First-principles data

formula; symmetry; case; method; result; lab value
delta-SnAu; -; -; r2SCAN; "lowest zone-center optical phonon frequency (negative if imaginary) 48.94 1/cm; basal-plane resistivity due to electron-phonon scattering at 300 K 10.91 μΩ-cm; phonon resistivity ρ_ph parallel to c at T = 300 K 15.11 μΩ-cm; total EPC strength λ 0.547; average distance an electron travels between collisions at 300 K 9.668 nm"; resistivity = 8 μΩ cm (298 K), resistivity = 10 μΩ cm (nickel arsenide structure, 298 K, approximate)
antifluorite Rb2S; Fm-3m; -; PBEsol; "lowest zone-center optical phonon frequency (negative if imaginary) 82.86 1/cm; average lattice thermal conductivity at 300 K 2.623 W/(m·K); Tr(κ_L)/3 at 300 K with zero isotopic mass variance 2.639 W/(m·K)"; -
wurtzite ZnS; P63mc; +2.25% (0001) biaxial strain; PBEsol; lowest zone-center optical phonon frequency (negative if imaginary) 69.13 1/cm; -
β-NaN3; -; uniaxial [11-20] strain of +3%; PBEsol; lowest zone-center optical phonon frequency (negative if imaginary) 122.1 1/cm; -
cubic ordered CdTe0.25Se0.75; P-43m; in the unit cell of Hg4TeSe3; PBEsol; lowest zone-center optical phonon frequency (negative if imaginary) 42.00 1/cm; -
cubic Cu3Pt; Pm-3m; -; MEAM (force field); lowest zone-center optical phonon frequency (negative if imaginary) 108.0 1/cm; -
cubic HfCl2; Fm-3m; -; PBEsol; lowest zone-center optical phonon frequency (negative if imaginary) 129.7 1/cm; -
half-Heusler NiYSb; -; under 2 GPa pressure; PBEsol; "lowest zone-center optical phonon frequency (negative if imaginary) 179.7 1/cm; average lattice thermal conductivity at 300 K 10.68 W/(m·K); Tr(κ_L)/3 at 300 K with zero isotopic mass variance 10.99 W/(m·K)"; NiYSb (F-43m) at ambient pressure: thermal conductivity = 2.3 W/(m K) (300 K, lattice part)
tetragonal rutile SnO2; -; -; PBEsol; "lowest zone-center optical phonon frequency (negative if imaginary) 102.9 1/cm; average lattice thermal conductivity at 300 K 38.61 W/(m·K); κ_lat ⊥ c at 300 K 32.41 W/(m·K); c-axis lattice thermal conductivity at 300 K 50.99 W/(m·K); Tr(κ_L)/3 at 300 K with zero isotopic mass variance 40.69 W/(m·K)"; thermal conductivity = 0.302 W/(cm K) (ceramic, 310.5 K, 98 wt% SnO2, bulk density 6.56 g/cm3), thermal conductivity = 55 W/(m K) (rutile, in the basal plane), thermal conductivity = 98 W/(m K) (along c, 300 K)
rocksalt NbC; Fm-3m; uniaxial [110] strain of +1.2%; PBEsol; "lowest zone-center optical phonon frequency (negative if imaginary) 528.5 1/cm; total EPC strength λ 0.823; average distance an electron travels between collisions at 300 K 3.941 nm"; unstrained NbC (rocksalt, Fm-3m): electron–phonon coupling constant = 0.848 (single crystal, by McMillan's formula, resistivity and susceptibility with McMillan equation)
rhombohedral NaNCO; R3m; -; PET-OMAD-S (machine-learned potential); lowest zone-center optical phonon frequency (negative if imaginary) 111.8 1/cm; -
trigonal HfSiC2; P3m1; under 4 GPa pressure; PBEsol; "lowest zone-center optical phonon frequency (negative if imaginary) 160.0 1/cm; average lattice thermal conductivity at 300 K 38.95 W/(m·K); κ_lat ⊥ c at 300 K 47.13 W/(m·K); c-axis lattice thermal conductivity at 300 K 22.58 W/(m·K); Tr(κ_L)/3 at 300 K with zero isotopic mass variance 39.94 W/(m·K)"; -
cubic Hf2CaBaO6; Fm-3m; -; PBEsol+U; lowest zone-center optical phonon frequency (negative if imaginary) -188.2 1/cm; -
cubic AlPd2Sc; Fm-3m; in the unit cell of ScPd2Sn; LDA; lowest zone-center optical phonon frequency (negative if imaginary) 68.79 1/cm; -
Mg2Pb2As3P; R3m; -; PET-MAD-S 1.6 (machine-learned potential); lowest zone-center optical phonon frequency (negative if imaginary) 26.70 1/cm; -
tetragonal AgRh3; P4/mmm; -; PBE; lowest zone-center optical phonon frequency (negative if imaginary) 95.59 1/cm; -
rhombohedral InYN2; R-3m; -; PBE; lowest zone-center optical phonon frequency (negative if imaginary) 76.82 1/cm; -
L10 AlTi; -; -1.5% (001) biaxial strain; revPBE; lowest zone-center optical phonon frequency (negative if imaginary) 258.9 1/cm; -
tetragonal ordered Ti0.5Zr0.5C; I41/amd; -; PBEsol; "lowest zone-center optical phonon frequency (negative if imaginary) 228.3 1/cm; basal-plane resistivity due to electron-phonon scattering at 300 K 21.18 μΩ-cm; phonon resistivity ρ_ph parallel to c at T = 300 K 18.00 μΩ-cm; total EPC strength λ 0.220; average distance an electron travels between collisions at 300 K 16.46 nm"; -
monoclinic ScLuCaTe2Se2; P2/m; -; PBEsol; lowest zone-center optical phonon frequency (negative if imaginary) 63.25 1/cm; -
TiRu2Cu; P4/mmm; -; PET-OMat-S (machine-learned potential); lowest zone-center optical phonon frequency (negative if imaginary) 78.48 1/cm; -
tetragonal ZrHfCN; P4/mmm; -; r2SCAN; "lowest zone-center optical phonon frequency (negative if imaginary) 184.2 1/cm; basal-plane resistivity due to electron-phonon scattering at 300 K 14.39 μΩ-cm; phonon resistivity ρ_ph parallel to c at T = 300 K 12.37 μΩ-cm; total EPC strength λ 0.487; average distance an electron travels between collisions at 300 K 8.896 nm"; -
L1₁-ordered CuPt; -; +3% (0001) biaxial strain; PET-MAD-S 1.6 (machine-learned potential); lowest zone-center optical phonon frequency (negative if imaginary) 131.5 1/cm; -
delafossite ScCuO2; R-3m; -; PBEsol; "lowest zone-center optical phonon frequency (negative if imaginary) 134.7 1/cm; average lattice thermal conductivity at 300 K 16.55 W/(m·K); κ_lat ⊥ c at 300 K 16.16 W/(m·K); c-axis lattice thermal conductivity at 300 K 17.32 W/(m·K); Tr(κ_L)/3 at 300 K with zero isotopic mass variance 16.79 W/(m·K)"; -
TaNbC2; P-3m1; -; r2SCAN; "lowest zone-center optical phonon frequency (negative if imaginary) 93.18 1/cm; basal-plane resistivity due to electron-phonon scattering at 300 K 40.48 μΩ-cm; phonon resistivity ρ_ph parallel to c at T = 300 K 20.93 μΩ-cm; total EPC strength λ 0.633; average distance an electron travels between collisions at 300 K 4.005 nm"; -
CsO; Immm; -; PBEsol; lowest zone-center optical phonon frequency (negative if imaginary) 69.71 1/cm; -
Sc3AgN; Pm-3m; -; r2SCAN; lowest zone-center optical phonon frequency (negative if imaginary) 116.0 1/cm; -
tetragonal Al6WTi; P4/mmm; -; SevenNet-l3i5 (machine-learned potential); lowest zone-center optical phonon frequency (negative if imaginary) 104.3 1/cm; -
tetragonal Co2RhTa; P4/mmm; -; PET-OMat-S (machine-learned potential); lowest zone-center optical phonon frequency (negative if imaginary) 135.4 1/cm; -
cubic OsRe3; Pm-3n; -; PBEsol; lowest zone-center optical phonon frequency (negative if imaginary) 61.50 1/cm; -
half-Heusler AlLiSi; -; +2% (110) biaxial strain; PBEsol; lowest zone-center optical phonon frequency (negative if imaginary) 326.8 1/cm; -
tetragonal ordered Ga0.5Al0.5N; P4/mmm; uniaxial [001] strain of -2%; PBEsol; "lowest zone-center optical phonon frequency (negative if imaginary) 216.3 1/cm; average lattice thermal conductivity at 300 K 25.12 W/(m·K); κ_lat ⊥ c at 300 K 25.65 W/(m·K); c-axis lattice thermal conductivity at 300 K 24.07 W/(m·K); Tr(κ_L)/3 at 300 K with zero isotopic mass variance 25.28 W/(m·K)"; -